* ordered In0.75Ga0.25As0.25Sb0.75 [Pmm2]: DFT-PBEsol formation energy -0.09 eV/atom
* VNbN2 [P-6m2]: DFT-PBEsol formation energy -1.28 eV/atom
* PbSe [P63/mmc]: DFT (LDA) (remark: doubtful: it includes the strain energy of another functional's geometry) formation energy -0.37 eV/atom [observed: PbSe (Fm-3m): formation enthalpy -99.26 kJ/mol (powder, oxide-melt solution calorimetry)]
* Cd2As3I [C2/c]: r2SCAN+rVV10 formation energy -0.29 eV/atom
* ScMoGe [P4/nmm]: DFT-r2SCAN formation energy -0.56 eV/atom
* LuMgO2F [P63/mmc]: DFT-HSE06 formation energy -3.42 eV/atom
* CsLiPt [P4/nmm]: DFT-r2SCAN formation energy -0.23 eV/atom
* LiSn2Sb2 [R-3m]: vdW-DF-cx formation energy -0.16 eV/atom
* Si(NH2)F3 [C2221]: r2SCAN+rVV10 formation energy -2.12 eV/atom
* NiCuGa [P3m1]: DFT-PBEsol formation energy -0.06 eV/atom
* scheelite-type CaMoO4 [I41/a]: DFT-r2SCAN formation energy -2.76 eV/atom [observed: formation enthalpy -1546 kJ/mol (tetragonal, 298 K)]
* K2Pb2Se3 [R3]: DFT-PBEsol formation energy -0.77 eV/atom
* Cr2F5 [C2/c]: r2SCAN+U formation energy -2.89 eV/atom
* Ca3Al2As4 [C2/c]: DFT-r2SCAN formation energy -1.15 eV/atom
* ordered Cs0.5K0.5PdF3 [Fm-3m]: DFT-HSE06 formation energy -2.03 eV/atom
* GeIr2Se2S [Pc]: r2SCAN+rVV10 formation energy -0.47 eV/atom
* ordered Hf0.5Zr0.5Ge0.5Si0.5 [P4/mmm]: MACE-MPA-0 (machine-learned potential) formation energy -0.64 eV/atom
* GaAlP2 [P-4m2]: PET-OMAD-S (machine-learned potential) formation energy -0.48 eV/atom
* AgScS2 [P-421m]: r2SCAN+rVV10 formation energy -1.40 eV/atom
* LuCuSeS [P3m1]: DFT-r2SCAN formation energy -1.46 eV/atom
* NaIn2 [P63/mmc]: DFT-r2SCAN formation energy -0.23 eV/atom
* BaLuTe2 [R-3m]: DFT-r2SCAN formation energy -1.68 eV/atom
* CaZnGe [P63/mmc]: DFT-r2SCAN formation energy -0.62 eV/atom
* ZnMnTe2 [P4/nmm]: r2SCAN+rVV10 formation energy -0.48 eV/atom